DFT results

PBEsol predicts that Na1 Nb1 S2 [P-6m2, no. 187] has an atomic volume of 17.5 A^3/atom. Experimentally, Na1 Nb1 S2 (P63/mmc) has a volume of 17.81 Å³/atom (diffraction).
HSE06 gives CuO [F-43m] an atomic volume of 11.2 A^3/atom. Measurements on CuO (C2/c) find a volume of 9.85 Å³/atom (diffraction).
r2SCAN gives Ni7GeSb2P2 [I4/mmm] an atomic volume of 14.4 A^3/atom.
r2SCAN gives Ca3Mg9Zn2 [Immm] an atomic volume of 25.1 A^3/atom.
r²SCAN+U predicts that Rb2CeCrO4 [P-3m1] has an atomic volume of 16.0 A^3/atom.
PBEsol predicts that Na3 S2 Se2 Ta1 [Fmm2, no. 42] has an atomic volume of 23.9 A^3/atom.
r²SCANh predicts that Dy1 Lu1 S3 [Pnma, no. 62] (spin-restricted) has an atomic volume of 22.7 A^3/atom.
r2SCAN predicts that Ba2 Ca1 O4 Sr1 [P2/m, no. 10] has an atomic volume of 18.3 A^3/atom.
r2SCAN gives Cu2 Ga2 Sr1 [I4/mmm, no. 139] an atomic volume of 18.8 A^3/atom.
r2SCAN predicts that Ir2Cd3 [P4132] has an atomic volume of 17.6 A^3/atom.
HSE06+D3(BJ) predicts that Ga1 In3 S1 Se3 [Cm, no. 8] (external pressure of 6 GPa) has an atomic volume of 23.3 A^3/atom.
r2SCAN gives La4 Pd12 Zn1 [Im-3m, no. 229] an atomic volume of 18.6 A^3/atom.